PET-OMat-S+D3(BJ) (machine-learned potential) gives a free-standing 2D crystal of GeSSe (#156) (2 monolayers) a cleavage energy Ecl of 0.34 J/m2. HSE06 gives Pb2(CO3)F2 (#5) a computed Eg of 4.19 eV. PET-OMAD-S (machine-learned potential) predicts that B1 niobium monocarbide (uniaxial [110] strain of +1.2%) has a lowest ω_opt(Γ) (< 0 if imaginary) of 511.1 cm-1. PBE predicts that antiperovskite Ca3NTl has a computed Eg of 0.00 eV. r²SCAN+rVV10 gives K3Cu3SeS2 (#63) a ρ_calc of 3.80 g/cm³, an energy relative to the most stable decomposition products of 20 meV atom⁻¹ and an E_coh of 3.50 eV per atom. r²SCAN gives HgTl3 (#221) a ρ_calc of 11.74 g/cm³, an energy relative to the most stable decomposition products of 37 meV atom⁻¹, an E_coh of 1.65 eV per atom and a density of states at the Fermi level of 0.62 per eV per atom. r²SCAN predicts that GdAcO3 (#62) has a shear modulus G of 60 GPa and an elastic modulus (E) of 156 GPa. r²SCAN predicts that β-silicon nitride (#176) (initialized in the P63 phase) has a ΔEf of -1.33 eV per atom. Experimentally, it has a formation enthalpy of -828 kJ/mol (powder, 298.15 K, fluorine combustion calorimetry). PBEsol predicts that Ga2AlAs3 (#119) has a unit-cell edge length a of 4.028 Å, a unit-cell edge length c of 17.02 Å, a ρ_calc of 4.705 g/cm³, an avg. NN distance rNN of 2.461 Å, a shortest Al–neighbor distance in the first coordination shell of 2.459 Å and a distance from aluminum to the furthest atom in its first coordination sphere of 2.459 Å. r²SCAN predicts that Cu3VTe3Se (#160) has a largest principal effective mass of holes of 0.743 m₀, an energy separation between the highest and second-highest valence bands at the VBM k-point of 0.19 eV and an n-type Fermi surface complexity factor Nv*K* of 3.0. PBEsol gives Al3Sb2As (I-4m2) a lowest ω_opt(Γ) (< 0 if imaginary) of 58.91 cm-1, an average κL at room temperature of 27.28 W/m·K, a κph(300 K) perpendicular to the c axis of 30.62 W/m·K and a directionally averaged lattice thermal conductivity at room temperature without isotope scattering of 27.76 W/m·K. r²SCAN predicts that a (0001)-oriented surface of Lu2MgSe4 (#166) has a VBM depth below vacuum (semi-local functional) of 6.87 eV and a surface semi-local DFT electron affinity (EA) of 4.36 eV.